DFT results

Formula  Symmetry  System  Method  Result  expt.
RbO3Cl  R3m  -  r²SCAN  lattice constant a 6.066 Å; lattice constant c 8.058 Å; density 3.277 g/cm³; mean distance to the nearest neighbour 1.805 Å  a = 6.089, c = 8.174 Å (298 K, X-ray powder diffraction), density 3.184 g/cm³ (293 K)
Mg3ZnO4  Pmm2  -1.5% biaxial strain in the (010) plane  PBEsol  lattice constant a 3.439 Å; lattice constant b 4.280 Å; lattice constant c 5.934 Å; density 3.846 g/cm³; mean distance to the nearest neighbour 1.977 Å; shortest distance from O to its first shell of neighbours 1.970 Å  -
Li6CdIn5  #156  (0001)-plane biaxial strain: -2.4%  PBEsol  lattice constant a 4.622 Å; lattice constant c 11.74 Å; density 5.567 g/cm³; mean distance to the nearest neighbour 2.832 Å; shortest distance from Cd to its first shell of neighbours 2.818 Å; longest distance from Cd to its first shell of neighbours 2.876 Å  -
fluorite-type CoSi2  #225  at 8 GPa  PBEsol  lattice constant a 5.246 Å; density 5.297 g/cm³; mean distance to the nearest neighbour 2.271 Å; shortest distance from Si to its first shell of neighbours 2.271 Å; longest distance from Si to its first shell of neighbours 2.271 Å; change in volume -3.721 %  CoSi2 (cubic, Fm-3m) at ambient pressure: density 5 g/cm³; CoSi2 (fluorite type, Fm-3m) at ambient pressure: a = 5.376 Å
tetragonal PbTiO3  P4mm  at 4 GPa  PBEsol  lattice constant a 3.876 Å; mean distance to the nearest neighbour 2.013 Å; shortest distance from Pb to its first shell of neighbours 2.544 Å; longest distance from Pb to its first shell of neighbours 2.757 Å  PbTiO3 (tetragonal perovskite, P4mm) at ambient pressure: a = 3.902, c = 4.143 Å
YPbPS  P4/mmm  -  PBEsol  lattice constant a 4.053 Å; lattice constant c 5.754 Å  -
TiW3Al2C2  #164  -  PBEsol  lattice constant a 2.990 Å; lattice constant c 27.05 Å  -
CoPt2Cu  Pmmm  Pd substituting for Pt, 12.5% Pd  PBEsol  lattice constant a 2.705 Å; lattice constant b 3.578 Å; lattice constant c 5.411 Å; mean distance from the doped site to its 12 nearest neighbours 2.649 Å; change in volume per atom -0.251 %  -
3R-CuAlO2  -  (0001)-plane biaxial strain: +1%  PBEsol  lattice constant a 2.879 Å; lattice constant c 16.87 Å; density 5.040 g/cm³; mean distance to the nearest neighbour 1.870 Å; shortest distance from Cu to its first shell of neighbours 1.853 Å; longest distance from Cu to its first shell of neighbours 1.853 Å  unstrained CuAlO2 (R-3m): a = 2.856, c = 16.94 Å (295 K, powder X-ray diffraction); unstrained CuAlO2 (delafossite, R-3m): density 5.06 g/cm³
hcp Y  -  (0001)-plane biaxial strain: +0.5%  PBEsol  lattice constant a 3.616 Å; lattice constant c 5.581 Å; density 4.673 g/cm³; mean distance to the nearest neighbour 3.485 Å; shortest distance from Y to its first shell of neighbours 3.485 Å; longest distance from Y to its first shell of neighbours 3.616 Å  unstrained Y (P63/mmc): density 4.47 g/cm³; unstrained Y (α, P63/mmc): a = 3.648, c = 5.732 Å (298 K)
GaBAs2  P-4m2  -1.2% uniaxial strain along [110]  PBEsol  lattice constant a 3.635 Å; lattice constant c 5.378 Å; density 5.384 g/cm³; mean distance to the nearest neighbour 2.207 Å; shortest distance from As to its first shell of neighbours 2.146 Å; longest distance from As to its first shell of neighbours 2.387 Å  -
GaAlO3  R3c  +0.5% uniaxial strain along [1-100]  PBEsol  lattice constant a 4.904 Å; lattice constant c 13.19 Å; density 5.268 g/cm³; mean distance to the nearest neighbour 1.885 Å; shortest distance from O to its first shell of neighbours 1.874 Å; longest distance from O to its first shell of neighbours 2.098 Å  -
GaAlSb2  #8  (11-20) biaxial strain, ε∥ = -1.5%  PBE  lattice constant a 7.487 Å; lattice constant b 4.433 Å; lattice constant c 7.114 Å  -
beta-LiAl  #227  -  PBEsol  lattice constant a 6.320 Å; density 1.785 g/cm³; mean distance to the nearest neighbour 2.736 Å  a = 6.36 Å (B32 (NaTl type)), density 1.725 g/cm³ (δ, cubic)
HgIn2  -  (100)-oriented film, around 9 Å in thickness  PBEsol  lattice constant a 3.420 Å; lattice constant b 12.59 Å; mean distance to the nearest neighbour 3.139 Å; height between the outermost atoms 6.917 Å  -
breithauptite (NiSb)  #194  -  PBEsol  lattice constant a 3.915 Å; lattice constant c 5.072 Å; density 8.900 g/cm³; mean distance to the nearest neighbour 2.564 Å; shortest distance from Sb to its first shell of neighbours 2.592 Å; longest distance from Sb to its first shell of neighbours 2.592 Å  a = 3.942, c = 5.155 Å (breithauptite, niccolite type, 298 K, X-ray diffraction), density 8.74 g/cm³ (hexagonal, 298 K)
CaC2-I  I4/mmm  +0.5% uniaxial strain along [110]  r²SCAN  lattice constant a 3.880 Å; lattice constant c 6.404 Å; density 2.208 g/cm³; mean distance to the nearest neighbour 1.694 Å; shortest distance from Ca to its first shell of neighbours 2.575 Å; longest distance from Ca to its first shell of neighbours 2.822 Å  unstrained CaC2 (C11, I4/mmm): a = 3.88, c = 6.38 Å; unstrained CaC2 (tetragonal, I4/mmm): density 2.22 g/cm³ (298 K)
zinc-blende CdS  F-43m  -1% biaxial strain in the (111) plane  PBEsol  lattice constant a 5.814 Å; density 4.885 g/cm³; mean distance to the nearest neighbour 2.517 Å; shortest distance from Cd to its first shell of neighbours 2.517 Å; longest distance from Cd to its first shell of neighbours 2.520 Å; strain normal to the (111) plane 0.905 %  unstrained CdS (sphalerite, F-43m): density 4.826 g/cm³; unstrained CdS (zincblende, F-43m): a = 5.83 Å (300 K)
SnGeSSe  #160  -  r²SCAN  lattice constant a 3.980 Å; lattice constant c 21.57 Å  -
sederholmite (NiSe)  -  -  PBEsol  lattice constant a 3.650 Å; lattice constant c 5.101 Å; density 7.767 g/cm³; mean distance to the nearest neighbour 2.463 Å  a = 3.667, c = 5.341 Å (NiAs type), density 7.2 g/cm³ (hexagonal, 298 K)
rock-salt TiC  #225  -  PBEsol  lattice constant a 4.293 Å; density 5.028 g/cm³; mean distance to the nearest neighbour 2.146 Å; shortest distance from C to its first shell of neighbours 2.146 Å; longest distance from C to its first shell of neighbours 2.146 Å  a = 4.32 Å, density 4.9 g/cm³ (cubic)
CoCuAl2  Fm-3m  -  PBEsol  lattice constant a 5.774 Å; density 6.089 g/cm³; mean distance to the nearest neighbour 2.500 Å  -
Rh  -  -  PBEsol  lattice constant a 3.783 Å; density 12.62 g/cm³; mean distance to the nearest neighbour 2.675 Å  a = 3.804 Å (fcc, 298 K), density 12.4 g/cm³ (fcc, 298 K)
alpha-Ca  -  -  PBEsol  lattice constant a 5.455 Å; density 1.640 g/cm³; mean distance to the nearest neighbour 3.857 Å; shortest distance from Ca to another atom 3.857 Å  a = 5.582 Å (293 K), density 1.55 g/cm³ (fc cubic, 293 K)